Calculated properties

Q: What does vdW-DF-cx give for Na3H2F (P-3m1)?
A: The frequency of the lowest Γ-point optical mode (negative values denote imaginary frequencies) is 130.8 cm⁻¹.

Q: What does PBEsol give for HfZr2N (C2, #5) (+1% axial strain along [100] at fixed cross-section) (remark: without LO-TO splitting)?
A: The highest phonon wavenumber at q = 0 (without LO–TO splitting) is 513 cm⁻¹.

Q: What does r2SCAN give for Cu2CrTi3S8 (R-3m, #166)?
A: The ρλ product along the least favorable axis is 91.8 ×10⁻¹⁶ Ω m² and the transport spin polarization is 48 %.

Q: What does r2SCAN give for HfPO3N (P41)?
A: The mean atomic volume is 9.7 A^3/atom.

Task: estimate the SevenNet-l3i5 (machine-learned potential) result for MgSnCl6 (R-3, #148).
Answer: stiffness matrix element C44 21.20 GPa, ν (Hill average) 0.232, speed of sound (longitudinal, polycrystalline) 4.035 km/s, transverse acoustic velocity v_T in polycrystalline form 2.383 km/s and θ_D from elastic constants 270.6 K

Task: estimate the derived from Eliashberg theory (on r2SCAN's linear response, with PBEsol's spin-orbit correction) result for HfTi4N5 (I4/mmm, #139) (spin-orbit: if heavy).
Answer: depairing current density J_d of the defect-free crystal 210 MA/cm²

Q: What does HSE06 give for FeRhP6 (C2/m, #12)?
A: The computed VBM–CBM gap is 0.00 eV.

Q: What does r2SCAN+SOC give for the point defect V_N^{×} (site 3 of 3) in In3AlN3As (P3m1, #156) (vs. pure elements, 32 atoms/cell)?
A: The formation enthalpy is 2.42 eV.

Task: estimate the LDA result for a (10-10) slab of ScZr8 (P6/mmm, #191) (thickness t = 22.3 Å).
Answer: N(E) within ~0.2 eV of E_F 1.072 states/eV per atom

Task: estimate the r2SCAN result for CaMnGa4 (Pmma) (remark: metallic, and in good metals electrons carry most of the heat).
Answer: K/μ 1.50, compressional wave velocity 4.36 km/s, v_t 2.59 km/s, average acoustic velocity 2.87 km/s, Debye characteristic temperature 325 K and minimum lattice thermal conductivity 0.77 W/m-K

Task: estimate the r2SCAN result for Ba8Sr6Ir (R-3, #148).
Answer: shear modulus μ 5.7 GPa, Young's modulus (Y) 14.4 GPa, Poisson ratio (ν) 0.27, ρ 3.40 g/cc, incompressibility K 10.5 GPa and universal elastic anisotropy (A_U) 3.7

Task: estimate the a hybrid's calculation of manganese's light (HSE06 ΔSCF on r2SCAN+U's structure, scaled to measurement) result for grossular (Ca3Al2Si3O12).
Answer: E_em(Mn²⁺) 2.16 eV

Task: estimate the r2SCAN+rVV10 result for the YNiBi(110) (F-43m)/Mg2Si(110) (Fm-3m) interface.
Answer: work of separation W_sep 1.85 J m-2, d_min (film–substrate) 2.30 Å and interface dipole Δ 0.06 eV

Q: What does PBEsol give for BaIn2 (P6/mmm)?
A: The ρ is 5.887 g/cc, the ⟨d_NN⟩ is 3.136 Å, the lattice parameter a is 4.882 Å, the unit-cell edge length c is 5.015 Å and the avg. NN distance at the In site (3 neighbors) is 2.818 Å.

Q: What does PBE+D3 give for tetragonal scheelite BiVO4 (I4_1/a, #88)?
A: The electronic contribution to the dielectric constant is 7.03.

Q: What does r2SCAN give for Ce2N2H (P-3m1)?
A: The DOS at E_F is 1.08 per eV per atom.

Task: estimate the r2SCAN+rVV10 result for the NbP(001) (I4_1md)/PaAs(100) (Fm-3m) interface.
Answer: d_min (film–substrate) 2.48 Å

Task: estimate the r2SCAN with HSE06 band edges result for the point defect Zn_i in ZnAl10O16 (R3m, #160) (growth conditions giving the lowest defect formation energy) (remark: further charges may be stable).
Answer: formation energy at the VBM for charge state +2 -6.37 eV and formation energy at the VBM for charge state 0 5.91 eV

Task: estimate the r2SCAN+rVV10 result for ScSbSe3 (R3m, #160).
Answer: static relative permittivity 38.9

Q: What does r2SCAN+rVV10 give for a (201) slab of Sr4SeS3 (C2/m, #12) (top layer a half-occupied layer of Se, then Sr)?
A: The occupied surface-state energy relative to the VBM is 0.54 eV and the average surface stress (f_xx + f_yy)/2 (positive in tension) is 0.4 N/m.

Q: What does r2SCAN give for WB on 3C-SiC(001)?
A: The interface energy per unit area is 1.26 J m-2.

Q: What does r2SCAN give for BaLa2FeS5 (I4/mcm, #140)?
A: The logarithmic derivative of the magnetic moment with respect to volume is 0.01 and the incompressibility K is 62.1 GPa.

Task: estimate the r2SCAN result for Si (Pbam, #55).
Answer: formation energy from the elements 0.07 eV atom⁻¹

Task: estimate the r2SCAN result for Pb3Sn2SeTe4 (I4mm, #107) (uniaxial strain ε = +1.2% along [100]).
Answer: frequency of the lowest Γ-point optical mode (negative values denote imaginary frequencies) -47.26 cm⁻¹